Computed values

Within r2SCAN, Ag$_{2}$C$_{4}$CaN$_{4}$ (P2/m) is found to have a theoretical min. direct gap of 2.76 eV.
Within PBE, LiMn2F6 (C2/c) is found to have a theoretical min. direct gap of 0.28 eV.
S$_{4}$SrTa$_{2}$ (Imm2) was studied in r2SCAN, where its theoretical min. direct gap equals 1.31 eV.
Within r2SCAN+rVV10, Ba$_{3}$Cd$_{2}$Li$_{2}$S$_{6}$ (P-3m1) is found to have a theoretical min. direct gap of 1.54 eV.
Within r2SCAN, CaF$_{5}$Li$_{3}$ (Cmcm) is found to have a theoretical min. direct gap of 8.00 eV.
Within PBE, CaFeH$_{6}$Mg (F-43m) is found to have a theoretical min. direct gap of 1.61 eV.
O$_{4}$SbY (P2/c) was studied in HSE06, where its theoretical min. direct gap equals 4.43 eV.
SrLuAlO4 (I4mm) was studied in HSE06, where its theoretical min. direct gap equals 5.87 eV.
zavaritskite (bismuthyl fluoride) was studied in HSE06, where its theoretical min. direct gap equals 4.55 eV. Experiment gives it a band gap of 3.4 eV.
Within HSE06, Na2SrCdSb2 (Pmc21) is found to have a theoretical min. direct gap of 0.81 eV.
Within r2SCAN+rVV10, Rb2MoO2S2 (C2/c) is found to have a theoretical min. direct gap of 2.53 eV.
Sr2MgMoO6 (Fm-3m) was studied in r2SCAN, where its theoretical min. direct gap equals 2.50 eV. As measured, Sr2MgMoO6 (I4/m) has a band gap of 2.7 eV (powder, diffuse reflectance).
Within PBE, KNaSe$_{3}$ (Cmc2$_{1}$) is found to have a theoretical min. direct gap of 0.90 eV.
F$_{4}$K$_{3}$Tl (Pm-3m) was studied in HSE06, where its theoretical min. direct gap equals 5.17 eV.
Within HSE06, AsCaNbSe (P6$_{3}$mc) is found to have a theoretical min. direct gap of 1.22 eV, a density of 5.67 g cm⁻³ and an energy relative to the most stable decomposition products of 376 meV/atom.
barium copper sulfide fluoride (Cmcm) was studied in r2SCANh, where its theoretical min. direct gap equals 2.12 eV and its density equals 4.63 g cm⁻³. Experimentally, BaCuSF (P4/nmm) has a band gap of 3.2 eV (298 K, bulk sample, undoped).
Within HSE06, potassium calcium bromide (Cmcm) is found to have a theoretical min. direct gap of 5.79 eV.
KRbS (Pnma) was studied in HSE06, where its theoretical min. direct gap equals 3.41 eV.
BeCO3 (Ama2) was studied in HSE06, where its theoretical min. direct gap equals 8.06 eV and its density equals 2.21 g cm⁻³.
I$_{4}$Li$_{3}$Na (Pca2$_{1}$) was studied in r2SCAN+rVV10, where its theoretical min. direct gap equals 4.67 eV.
Within HSE06, Br$_{6}$MgPd (Fdd2) is found to have a theoretical min. direct gap of 1.85 eV.
CsSbSe$_{2}$ (P2$_{1}$/c) was studied in HSE06, where its theoretical min. direct gap equals 2.19 eV.
Within r2SCANh, AlCa$_{2}$O$_{6}$V (P2$_{1}$/c) is found to have a theoretical min. direct gap of 2.78 eV and a density of 4.15 g cm⁻³.
Within HSE06+D3, F$_{6}$In$_{2}$LiSc (Fm-3m) is found to have a theoretical min. direct gap of 3.95 eV, a density of 4.60 g cm⁻³ and an energy relative to the most stable decomposition products of 111 meV/atom.